## PtAl4Si (P4/mmm, tetragonal)
hybrid DFT (HSE06) results
volume: 17 Å³ per atom

## L12-ordered Fe3Pt, +1.2% (110) biaxial strain
DFT (r2SCAN) results
volume: 13 Å³ per atom
observed: unstrained Fe3Pt (Pm-3m): volume 14.49 Å³/atom (diffraction)

## RuAl2 (Fm-3m, cubic)
hybrid DFT (HSE06) results
volume: 16 Å³ per atom

## CdGeI4 (C2/m, monoclinic), under 2 GPa
r2SCAN+rVV10 results
volume: 33 Å³ per atom